Calculated properties

| Formula | Space group | Case | Method | Volume [Å³/atom] | measured |
|---|---|---|---|---|---|
| In2Ga2As3Sb | P3m1 | at 1.5 GPa | optB88-vdW | 27.9 | - |
| Au₄InSb₃ | Cmmm | - | r²SCAN | 23.0 | - |
| Sr6Ag5 | Immm | - | r²SCAN | 32.4 | - |
| Ba₃Cu₆SiGe₂ | C2/m | (001)-plane biaxial strain: +0.75% | PBEsol | 21.4 | - |
| In₃BN₂P₂ | P-4m2 | (001)-plane biaxial strain: +1.5% | HISS+SOC | 16.6 | - |
| ScAg3As2O8 | C2/m | at 4 GPa | PBEsol | 12.7 | - |
| Ac₂O₂S | P-3m1 | - | r²SCAN | 22.1 | - |
| α-cristobalite silicon(IV) oxide | - | - | PET-OMat-S+D3(BJ) (machine-learned potential) | 13.9 | volume 14.35 Å³/atom (diffraction) |
| Ti₂Nb₂C₃ | C2/m | - | r²SCAN | 12.1 | - |
| MnNi₁₅Sn₄ | P4/mmm | - | r²SCAN | 12.3 | - |
| La₆Au₂CO | P2₁/c | - | r²SCAN | 26.2 | - |
| TiTeS₂ | Pmn2₁ | - | LDA | 20.0 | - |